Atomic electron affinity
- Y: 0.31 eV
- Zr: 0.43 eV
- Nb: 0.92 eV
- Mo: 0.75 eV
- Ru: 1.05 eV
- Rh: 1.14 eV
- Pd: 0.56 eV
- Ag: 1.30 eV
- Cd: no stable anion
- In: 0.38 eV